Simulation summary

Compound & Symmetry & Theory & Remark & Result & measured \\
\hline
Re2BeAlSi2 & Amm2 & DFT-r2SCAN & the magnetic order is undecided & site magnetic moment (max.) 0.10 Bohr magnetons; μ_0M_s 0.04 T; modulus of the electron spin polarization P(EF) 9 %; energy by which FM order is favored over the best competing order 0.4 meV per magnetic atom & - \\
V2Cs2HF5 & Amm2, No. 38 & r2SCAN+U & - & site magnetic moment (max.) 2.26 Bohr magnetons; μ_0M_s 0.00 T; energy by which FM order is favored over the best competing order -98 meV per magnetic atom & - \\
Mn2KAsS & I4mm, No. 107 & DFT-r2SCAN & - & site magnetic moment (max.) 3.90 Bohr magnetons; μ_0M_s 0.00 T; energy by which FM order is favored over the best competing order -498.2 meV per magnetic atom & - \\
Lu2Cr2C3 & C2/m & DFT-r2SCAN & - & site magnetic moment (max.) 0.73 Bohr magnetons; μ_0M_s 0.00 T; modulus of the electron spin polarization P(EF) 0.0 %; energy by which FM order is favored over the best competing order -5 meV per magnetic atom & - \\
Li4TcO5 & I4/m & DFT-r2SCAN & - & site magnetic moment (max.) 0.49 Bohr magnetons; μ_0M_s 0.00 T; modulus of the electron spin polarization P(EF) 0.0 %; energy by which FM order is favored over the best competing order -4 meV per magnetic atom & - \\
NiPmO3 & Imma, No. 74 & r2SCAN+U & 4f moments left out & site magnetic moment (max.) 1.40 Bohr magnetons; μ_0M_s 0.21 T; modulus of the electron spin polarization P(EF) 100 %; energy by which FM order is favored over the best competing order 35 meV per magnetic atom & - \\
OsThI & P-3m1, No. 164 & r2SCAN+rVV10 & the magnetic order is undecided & site magnetic moment (max.) 0.15 Bohr magnetons; μ_0M_s 0.02 T; modulus of the electron spin polarization P(EF) 36 %; energy by which FM order is favored over the best competing order 3 meV per magnetic atom & - \\
Fe2CaSiO6 & C2, No. 5 & r2SCAN+U & - & site magnetic moment (max.) 3.98 Bohr magnetons; μ_0M_s 0.00 T; energy by which FM order is favored over the best competing order -159 meV per magnetic atom & - \\
Be5Ni3Mn4 & P-6m2, No. 187 & DFT-r2SCAN & - & site magnetic moment (max.) 3.62 Bohr magnetons; μ_0M_s 0.00 T; modulus of the electron spin polarization P(EF) 0.0 %; energy by which FM order is favored over the best competing order -93 meV per magnetic atom & - \\
PbFeAs & P4/nmm, No. 129 & r2SCAN+rVV10 & - & site magnetic moment (max.) 2.93 Bohr magnetons; μ_0M_s 0.54 T; modulus of the electron spin polarization P(EF) 35 %; energy by which FM order is favored over the best competing order 4.4 meV per magnetic atom & - \\
BeMnCl4 & I-4 & r2SCAN+U+rVV10 & - & site magnetic moment (max.) 4.36 Bohr magnetons; μ_0M_s 0.00 T; energy by which FM order is favored over the best competing order -1 meV per magnetic atom & - \\
WVKCl6 & P3, No. 143 & r2SCAN+U & - & site magnetic moment (max.) 2.42 Bohr magnetons; μ_0M_s 0.00 T; energy by which FM order is favored over the best competing order -155 meV per magnetic atom & - \\
VAu3 & Pm-3m & DFT-r2SCAN & - & site magnetic moment (max.) 2.72 Bohr magnetons; μ_0M_s 0.00 T; modulus of the electron spin polarization P(EF) 0.0 %; energy by which FM order is favored over the best competing order -38 meV per magnetic atom & - \\
CsFeF6 & R-3 & DFT-r2SCAN & - & site magnetic moment (max.) 2.31 Bohr magnetons; μ_0M_s 0.00 T; energy by which FM order is favored over the best competing order -1 meV per magnetic atom & - \\
B2 VRu & Pm-3m & DFT-r2SCAN & - & site magnetic moment (max.) 0.93 Bohr magnetons; μ_0M_s 0.35 T; modulus of the electron spin polarization P(EF) 70 %; energy by which FM order is favored over the best competing order 43 meV per magnetic atom & - \\
Fe3Na8S8 & C2, No. 5 & DFT-r2SCAN & - & site magnetic moment (max.) 3.45 Bohr magnetons; energy by which FM order is favored over the best competing order -214.8 meV per magnetic atom & - \\
RuSrKO4 & P4/nmm, No. 129 & DFT-r2SCAN & - & site magnetic moment (max.) 1.29 Bohr magnetons; μ_0M_s 0.00 T; energy by which FM order is favored over the best competing order -90.7 meV per magnetic atom & - \\
EuB2O3F2 & P31m, No. 157 & r2SCAN+rVV10 & the magnetic order is undecided & site magnetic moment (max.) 6.81 Bohr magnetons; μ_0M_s 1.05 T; energy by which FM order is favored over the best competing order 0.0 meV per magnetic atom & - \\
Rb2FeSO4F2 & P21, No. 4 & r2SCAN+U & - & site magnetic moment (max.) 3.34 Bohr magnetons; μ_0M_s 0.00 T; energy by which FM order is favored over the best competing order -2 meV per magnetic atom & - \\
InCoMn2 & Imm2, No. 44 & DFT-r2SCAN & - & site magnetic moment (max.) 3.81 Bohr magnetons; μ_0M_s 0.00 T; modulus of the electron spin polarization P(EF) 0.0 %; energy by which FM order is favored over the best competing order -73 meV per magnetic atom & InCoMn2 (F-43m): saturation moment per atom 0.475 μB (polycrystal, 5 K, SQUID) \\
AgNaF3 & Cc, No. 9 & DFT-r2SCAN & - & site magnetic moment (max.) 0.50 Bohr magnetons; μ_0M_s 0.00 T & - \\
FeCrP2 & Pmc21, No. 26 & DFT-r2SCAN & - & site magnetic moment (max.) 1.58 Bohr magnetons; μ_0M_s 0.00 T; modulus of the electron spin polarization P(EF) 0.0 %; energy by which FM order is favored over the best competing order -27 meV per magnetic atom & - \\
HgRu2Pu3 & P4/mmm, No. 123 & DFT-PBE & - & site magnetic moment (max.) 5.44 Bohr magnetons; μ_0M_s 0.79 T; modulus of the electron spin polarization P(EF) 60 %; energy by which FM order is favored over the best competing order -8 meV per magnetic atom & - \\
Ba2CuF6 & Cmce & DFT-PBE & - & site magnetic moment (max.) 0.70 Bohr magnetons; μ_0M_s 0.08 T; energy by which FM order is favored over the best competing order 0.0 meV per magnetic atom & - \\